Simulation summary

| compound | space group | system | functional | theoretical band gap [eV] | lab value |
|---|---|---|---|---|---|
| CsAgS3 | C2/c | +1% biaxial strain in the (001) plane | DFT-HSE06 | 2.50 | - |
| Bi2RbCsS4 | C2 | - | RS-DDH | 3.18 | - |
| Ir6BiY17O36 | P1 | - | r²SCANh | 3.32 | - |
| CoTa2P | Amm2 | - | DFT-HSE06 | 0.00 | - |
| Pt2RbKCs2C4 | Cm | - | DFT-HSE06 | 1.91 | - |
| SrGeTeO6 | P312 | - | r²SCAN+D3(BJ)-ATM | 4.04 | - |
| Au8CuAgIn2 | Pmmm | 1 + 1 superlattice | DFT (LDA) | 0.00 | - |
| CoP3 | Im-3 | - | r²SCANh | 0.24 | optical gap = 0.45 eV (at an unstated temperature) |
| BiZnBa2As | P21/m | - | DFT-HSE06 | 0.73 | - |
| CaInSn | P63/mmc | at 2 GPa | DFT-HSE06 | 0.00 | - |
| Ni3PdPtFe5 | Amm2 | (010) facet, 5.4 Å film | DFT-HSE06 | 0.00 | - |
| HgYNaCl6 | P-31c | - | r²SCAN+rVV10 | 3.43 | - |